[DFT-r2SCAN] LaYMgAg (No. 216): hull distance = 94 meV per atom, cohesion energy = 3.29 eV atom⁻¹, density of states at the Fermi level = 1.03 per eV per atom, bare electronic specific heat coefficient γ = 9.68 mJ/(mol K²), crystallographic density Dx = 5.39 g cm⁻³
[DFT-r2SCAN] ScZr2Cu2 (P4/mbm): hull distance = 77 meV per atom, cohesion energy = 4.75 eV atom⁻¹, density of states at the Fermi level = 1.04 per eV per atom, bare electronic specific heat coefficient γ = 12.30 mJ/(mol K²), crystallographic density Dx = 6.31 g cm⁻³
[r²SCAN+rVV10] RhSe₄ (No. 14): hull distance = 75 meV per atom, cohesion energy = 3.60 eV atom⁻¹, density of states at the Fermi level = 0.49 per eV per atom, bare electronic specific heat coefficient γ = 5.80 mJ/(mol K²), crystallographic density Dx = 6.27 g cm⁻³
[r²SCAN+U] Ca3TbTi4O12 (Pm): hull distance = 0.0 meV per atom, density of states at the Fermi level = 0.16 per eV per atom, bare electronic specific heat coefficient γ = 7.4 mJ/(mol K²), crystallographic density Dx = 4.89 g cm⁻³, net magnetisation without the 4f contribution = 1 μB per formula unit
[DFT-r2SCAN] Ir₆ZnAl₅ (No. 65): hull distance = 0.0 meV per atom, cohesion energy = 6.13 eV atom⁻¹, density of states at the Fermi level = 0.10 per eV per atom, bare electronic specific heat coefficient γ = 3.0 mJ/(mol K²), crystallographic density Dx = 13.98 g cm⁻³, heat of formation with spin-orbit effects included = -0.921 eV atom⁻¹
[r²SCAN+U] KSrFeCmO₆ (No. 216): hull distance = 78 meV per atom, density of states at the Fermi level = 0.04 per eV per atom, bare electronic specific heat coefficient γ = 0.11 ×10⁻⁴ k_B/K per atom, crystallographic density Dx = 6.60 g cm⁻³, M_tot = 9 μB per formula unit, heat of formation with spin-orbit effects included = -2.312 eV atom⁻¹
[DFT-r2SCAN] Ti₃MoPt (No. 63): hull distance = 19 meV per atom, cohesion energy = 5.64 eV atom⁻¹, density of states at the Fermi level = 0.62 per eV per atom, bare electronic specific heat coefficient γ = 7.25 mJ/(mol K²), crystallographic density Dx = 9.26 g cm⁻³, heat of formation with spin-orbit effects included = -0.569 eV atom⁻¹
[DFT-r2SCAN] RuO₂ (No. 205): hull distance = 74 meV per atom, cohesion energy = 5.11 eV atom⁻¹, density of states at the Fermi level = 0.41 per eV per atom, bare electronic specific heat coefficient γ = 2.88 mJ/(mol K²), crystallographic density Dx = 7.76 g cm⁻³ [measured: RuO2 (P42/mnm): cohesive energy = 5.02 eV per atom (heats of formation), Sommerfeld coefficient = 5.13 mJ/(mol K²) (from 1.1 to 10 K, from the heat capacity, on a single crystal); RuO2 (tetragonal, P42/mnm): density = 6970 kg/m³ (298 K)]
[DFT-r2SCAN] Ac₃PN₅ (No. 140): hull distance = 0.0 meV per atom, cohesion energy = 5.51 eV atom⁻¹, density of states at the Fermi level = 0.30 per eV per atom, bare electronic specific heat coefficient γ = 6.39 mJ/(mol K²), crystallographic density Dx = 9.09 g cm⁻³, heat of formation with spin-orbit effects included = -1.302 eV atom⁻¹
[DFT-r2SCAN] ordered Mg₀.₅Zn₀.₅Pd (No. 123): hull distance = 0.0 meV per atom, cohesion energy = 3.52 eV atom⁻¹, density of states at the Fermi level = 0.22 per eV per atom, bare electronic specific heat coefficient γ = 1.04 mJ/(mol K²), crystallographic density Dx = 8.57 g cm⁻³
[DFT-r2SCAN] Cu₄S₂Cl₅ (No. 2): hull distance = 19 meV per atom, cohesion energy = 3.12 eV atom⁻¹, density of states at the Fermi level = 0.24 per eV per atom, bare electronic specific heat coefficient γ = 6.3 mJ/(mol K²), crystallographic density Dx = 3.29 g cm⁻³
[DFT-r2SCAN] Sr₂NiPd₄Ge₃ (No. 115): hull distance = 77 meV per atom, cohesion energy = 4.22 eV atom⁻¹, density of states at the Fermi level = 0.54 per eV per atom, bare electronic specific heat coefficient γ = 12.7 mJ/(mol K²), crystallographic density Dx = 7.57 g cm⁻³
[DFT-r2SCAN] La3FeAl3Si2 (P-62m): hull distance = 88 meV per atom, cohesion energy = 4.60 eV atom⁻¹, density of states at the Fermi level = 0.32 per eV per atom, bare electronic specific heat coefficient γ = 6.84 mJ/(mol K²), crystallographic density Dx = 5.10 g cm⁻³
[DFT-r2SCAN] InMo₃S₃ (No. 176): hull distance = 27 meV per atom, cohesion energy = 4.63 eV atom⁻¹, density of states at the Fermi level = 0.009 per eV per atom, bare electronic specific heat coefficient γ = 0.14 mJ/(mol K²), crystallographic density Dx = 5.69 g cm⁻³
[DFT-r2SCAN] Ti₅CoGa₄ (No. 123): hull distance = 49 meV per atom, cohesion energy = 4.42 eV atom⁻¹, density of states at the Fermi level = 0.62 per eV per atom, bare electronic specific heat coefficient γ = 14.5 mJ/(mol K²), crystallographic density Dx = 6.38 g cm⁻³
[DFT-r2SCAN] Hf₃MnB₇ (No. 63): hull distance = 83 meV per atom, cohesion energy = 6.85 eV atom⁻¹, density of states at the Fermi level = 0.20 per eV per atom, bare electronic specific heat coefficient γ = 5.2 mJ/(mol K²), crystallographic density Dx = 10.34 g cm⁻³, heat of formation with spin-orbit effects included = -0.878 eV atom⁻¹
[DFT-r2SCAN] Ti2Co2RhIrSi2 (P-4m2): hull distance = 44 meV per atom, cohesion energy = 5.88 eV atom⁻¹, density of states at the Fermi level = 0.03 per eV per atom, bare electronic specific heat coefficient γ = 0.64 mJ/(mol K²), crystallographic density Dx = 9.04 g cm⁻³, heat of formation with spin-orbit effects included = -0.783 eV atom⁻¹
[DFT-r2SCAN] Ti4Mn3Co (Pmmm): hull distance = 16 meV per atom, cohesion energy = 4.33 eV atom⁻¹, density of states at the Fermi level = 0.79 per eV per atom, bare electronic specific heat coefficient γ = 14.88 mJ/(mol K²), crystallographic density Dx = 6.28 g cm⁻³
[DFT-r2SCAN] Ba₆IrPtAu₂ (No. 146): hull distance = 61 meV per atom, cohesion energy = 3.74 eV atom⁻¹, density of states at the Fermi level = 0.68 per eV per atom, bare electronic specific heat coefficient γ = 16.1 mJ/(mol K²), crystallographic density Dx = 6.56 g cm⁻³, heat of formation with spin-orbit effects included = -0.513 eV atom⁻¹
[DFT-r2SCAN] CeU₄CN₄ (No. 166): hull distance = 17 meV per atom, cohesion energy = 6.56 eV atom⁻¹, density of states at the Fermi level = 0.91 per eV per atom, bare electronic specific heat coefficient γ = 21.5 mJ/(mol K²), crystallographic density Dx = 12.64 g cm⁻³, heat of formation with spin-orbit effects included = -1.344 eV atom⁻¹
[DFT-r2SCAN] Sc₄Cr₂In₃C₃ (No. 15): hull distance = 38 meV per atom, cohesion energy = 4.88 eV atom⁻¹, density of states at the Fermi level = 0.32 per eV per atom, bare electronic specific heat coefficient γ = 8.9 mJ/(mol K²), crystallographic density Dx = 5.58 g cm⁻³
[DFT-r2SCAN] Ag6GaSb (P4/mmm): hull distance = 98 meV per atom, cohesion energy = 2.79 eV atom⁻¹, density of states at the Fermi level = 0.29 per eV per atom, bare electronic specific heat coefficient γ = 5.44 mJ/(mol K²), crystallographic density Dx = 9.59 g cm⁻³, heat of formation with spin-orbit effects included = 0.041 eV atom⁻¹
[r²SCAN+rVV10] Zr₃Te₂ (No. 139): hull distance = 43 meV per atom, cohesion energy = 5.44 eV atom⁻¹, density of states at the Fermi level = 0.37 per eV per atom, bare electronic specific heat coefficient γ = 4.35 mJ/(mol K²), crystallographic density Dx = 6.86 g cm⁻³, heat of formation with spin-orbit effects included = -0.848 eV atom⁻¹
[DFT-r2SCAN] TaPd12Sn3 (P4/mmm): hull distance = 0.0 meV per atom, cohesion energy = 4.69 eV atom⁻¹, density of states at the Fermi level = 0.16 per eV per atom, bare electronic specific heat coefficient γ = 5.9 mJ/(mol K²), crystallographic density Dx = 11.91 g cm⁻³, heat of formation with spin-orbit effects included = -0.498 eV atom⁻¹